Simulation summary

With r²SCAN, we obtain for monoclinic La2Ag3Au2 intermetallic in C2/m a volume of 23 A^3/atom. With r²SCAN, we obtain for rhombohedral indium gallium aluminum phosphide (In5GaAlP7) in R3m a volume of 24 A^3/atom. Calculations on hafnium zirconate in P2_1 (4 + 4 superlattice) with GGA-PBEsol yield a volume of 11 A^3/atom. Calculations on Nb in Fd-3m with OFR2 yield a volume of 18 A^3/atom. When Nb (Im-3m) is measured, the volume is 17.98 Å³/atom (diffraction). With optPBE-vdW, we obtain for orthorhombic W3Ru intermetallic in Immm a volume of 16 A^3/atom. Calculations on TaIrGe in P-42m with PET-MAD-S 1.6 (machine-learned potential) yield a volume of 18 A^3/atom. Calculations on Y2Ni2Si in Immm with r²SCAN yield a volume of 18 A^3/atom. With r²SCAN, we obtain for monoclinic Ca5Cu2 intermetallic in C2/c a volume of 31 A^3/atom. Calculations on monoclinic indium hafnium zirconium nitride (InHfZr2N4) in P2/m with SevenNet-l3i5 (machine-learned potential) yield a volume of 13 A^3/atom. With r²SCAN, we obtain for hexagonal Rh3In intermetallic in P6_3/mmc a volume of 15 A^3/atom. Calculations on cubic calcium thorium phosphide (CaTh3P4) in Pm-3m with r²SCAN yield a volume of 25 A^3/atom. Calculations on hexagonal scandium iridium boride (ScIr3B2) in P6/mmm with r²SCAN yield a volume of 13 A^3/atom. Calculations on monoclinic C5H6MnN2O6 in P2_1/c with r2SCAN+U+rVV10 yield a volume of 9 A^3/atom. In experiments on it, the volume is 9.85 Å³/atom (293 K, diffraction). With r2SCAN+rVV10, we obtain for CsNaHg2I6 in R-3 a volume of 49 A^3/atom. With HSE06, we obtain for monoclinic indium aluminum arsenide (In5AlAs6) in Pm a volume of 27 A^3/atom. Calculations on ZB indium(III) phosphide with GGA-PBE yield a volume of 26 A^3/atom. Experiment gives it a volume of 25.27 Å³/atom (diffraction). Calculations on Pt2CdAl in P4/mmm with MACE-MPA-0 (machine-learned potential) yield a volume of 16 A^3/atom. Calculations on triclinic cesium plutonium oxide (CsPu3O9) in P-1 with r2SCAN+U yield a volume of 17 A^3/atom. Calculations on monoclinic potassium gold oxide (K3AuO2) in C2/c with r²SCAN yield a volume of 23 A^3/atom. Calculations on monoclinic scandium phosphide (ScP5) in P2_1/m with r²SCAN yield a volume of 19 A^3/atom. Calculations on triclinic iron gallium oxide (Fe21Ga7O40) in P1 with r2SCAN+U yield a volume of 11 A^3/atom. With rev-vdW-DF2, we obtain for tetragonal NdOI in P4/nmm a volume of 25 A^3/atom. With r²SCAN, we obtain for La2Pd2SiAs in P-6m2 a volume of 23 A^3/atom. With HISS, we obtain for rhombohedral tantalum indium oxide (TaInO2) in R-3m a volume of 14 A^3/atom. Calculations on EuPtH6 in R-3m with r²SCAN yield a volume of 10 A^3/atom. With r²SCAN, we obtain for monoclinic AgZrGe2O7 in C2 a volume of 13 A^3/atom. With r2SCAN+rVV10, we obtain for monoclinic Tl2NpI4Br2 in C2/m a volume of 39 A^3/atom. With PET-OMat-S (machine-learned potential), we obtain for rhombohedral GeSi6C in R3m (+2.4% uniaxial strain along [1-100]) a volume of 19 A^3/atom. Calculations on Mo4Pd5Pt3 in C2 with EAM (force field) yield a volume of 16 A^3/atom. With MS1, we obtain for orthorhombic barium calcium oxide (BaCa2O3) in Immm a volume of 17 A^3/atom. Calculations on monoclinic barium strontium copper oxide (Ba3SrCu2O6) in C2 with GGA-PBEsol yield a volume of 16 A^3/atom. With rVV10, we obtain for monoclinic C2H5O3Re in P2_1/c (at 3 GPa) a volume of 9 A^3/atom. Experiment gives C2H5O3Re (P21/c) at ambient pressure a volume of 11.16 Å³/atom (150 K, diffraction).